PBEsol gives intermetallic Sr6PdCd2 (P-62m, #189) a calculated Eg of 0.00 eV. HSE06 gives Cu3AlS3 (copper aluminum sulfide) (R-3, #148) a calculated Eg of 1.69 eV. When AgScO2 (R-3m) is measured, the optical gap is 3.8 eV (powder, diffuse reflectance). HSE06 predicts that AgScO2 (silver scandium oxide) (P63/mmc, #194) has a calculated Eg of 3.57 eV. HSE06 gives Cs2Se3S2 (Cmc21) a calculated Eg of 1.90 eV. Experimentally, unstrained AuZn (CsCl type, Pm-3m) has a band gap of 0 eV (a metal, no gap). PBEsol gives B2 AuZn (+1.6% biaxial strain in the (001) plane) a calculated Eg of 0.00 eV. HSE06 predicts that Sb2TeSe2 (R3m) has a calculated Eg of 0.44 eV. When YN (Fm-3m) is measured, the band gap is 1.5 eV. PBE gives rock-salt yttrium nitride a calculated Eg of 0.21 eV. HSE06 predicts that TlBaBr3 (R-3) has a calculated Eg of 4.30 eV.